Simulation summary

Formula, Symmetry, Functional, Constant-volume heat capacity at 50 K [J/(mol K)], Constant-volume heat capacity at 100 K [J/(mol K)], Constant-volume heat capacity at 200 K [J/(mol K)], Constant-volume heat capacity at 298 K [J/(mol K)], Constant-volume heat capacity at 600 K [J/(mol K)], Constant-volume heat capacity at 1000 K [J/(mol K)], experiment
O7Si2TiY, No. 5, r²SCAN+U, 20, 66, 139, 184, 241, 261, -
ordered Mg0.5Cd0.5S, No. 115, r2SCAN, 12.8, 25.8, 40.2, 45.0, 48.6, 49.4, -
Cr2InMnO6, No. 1, r²SCAN+U, 16, 59, 141, 186, 230, 242, -
rock salt barium monoxide (BaO), -, r2SCAN, 17.6, 33.2, 43.8, 47.0, 49.2, 49.6, heat capacity = 11.34 cal/(mol K) (298 K)
MoSeS, P-6m2, r²SCAN+rVV10, 10.5, 31.5, 56.7, 65.7, 72.3, 73.8, -
AgGa5S8, No. 111, r2SCAN, 85, 175, 276, 312, 339, 346, -
AgCoF5, No. 15, r²SCAN+U, 35.7, 79.8, 128.1, 149.1, 167.3, 172.2, -
1T-tin(IV) selenide (SnSe2), -, r²SCAN+rVV10, 27.0, 53.4, 68.4, 71.7, 74.1, 74.4, heat capacity = 76.7 J/(mol K) (298.15 K)
O16Sn7Ti, No. 71, r2SCAN, 50, 166, 341, 442, 550, 581, -
MoB, I41/amd, r2SCAN, 2.8, 12.8, 27.8, 36.4, 45.8, 48.2, "heat capacity = 39.4 J/(mol K) (polycrystal, 298.16 K, drop calorimetry)"
Ga4Sb3As, P-43m, r²SCAN+rVV10, 68.0, 132.0, 176.8, 188.8, 196.8, 198.4, -
Ba2La2NiO12Te2, No. 148, r²SCAN+U, 78, 179, 308, 376, 443, 462, -
AgSiP, R3m, r2SCAN, 22.2, 36.0, 55.2, 63.9, 71.7, 73.8, -
BaZnP2O7 (barium zinc pyrophosphate), No. 2, r2SCAN, 40, 88, 147, 185, 239, 260, -
CdCu2SSnTe3, No. 8, r²SCAN+rVV10, 87.2, 146.4, 182.4, 191.2, 197.6, 198.4, -
SnSO4 (stannous sulfate), No. 2, r²SCAN+rVV10, 31.2, 56.4, 83.4, 101.4, 130.2, 141.6, -